Simulation summary

Task: estimate the DFT-PBEsol result for rhombohedral VZrC (R3m).
Answer: lowest Γ-point phonon frequency excluding acoustic modes (imaginary reported as negative) 223.2 cm-1, ρ<sub>ab</sub> (phonon-limited, 300 K) 30.46 micro-ohm cm, phonon contribution to the c-axis resistivity at room temperature 29.47 micro-ohm cm, electron-phonon coupling parameter 0.501 and mean free path l<sub>e</sub> of conduction electrons at room temperature 3.311 nm

As measured, SnO2 (P42/mnm) has a band gap of 3.62 eV (rutile, 298 K).
Task: estimate the mBJ result for rutile tin dioxide.
Answer: calculated minimum vertical band gap 2.558 eV

Task: estimate the DFT-r2SCAN result for YbScIr4 (F-43m).
Answer: ρ 16.00 g/cm³, atomization energy per atom 6.52 eV atom⁻¹ and density of states at the Fermi energy 1.28 per eV per atom

Q: What does DFT-r2SCAN give for tetragonal NbTiC<sub>2</sub> (P4/mmm) (1/1 SL)?
A: The bulk resistivity at room temperature is 18.5 micro-ohm cm.

Task: estimate the r2SCAN+rVV10 result for trigonal Sc<sub>2</sub>CI<sub>2</sub> (P-3m1).
Answer: ρ 5.11 g/cm³, energy relative to the most stable decomposition products 24 meV atom⁻¹ and atomization energy per atom 4.91 eV atom⁻¹

Q: What does DFT (LDA) give for a sheet of graphite (C) (P63/mmc) (1 layer)?
A: The energy of cleavage is 0.14 J/m^2.

Q: What does G0W0 with spin-orbit coupling give for orthorhombic ZnCsH<sub>3</sub> (Immm)?
A: The calculated bandgap energy is 6.35 eV.

In experiments on unstrained SrCl2 (Fm-3m), the volume is 28.23 Å³/atom (diffraction).
Task: estimate the PET-MAD-S 1.6 (machine-learned potential) result for fluorite-type SrCl2 (Fm-3m) (+1% biaxial strain in the (110) plane).
Answer: volume per atom 28.7 Å³ per atom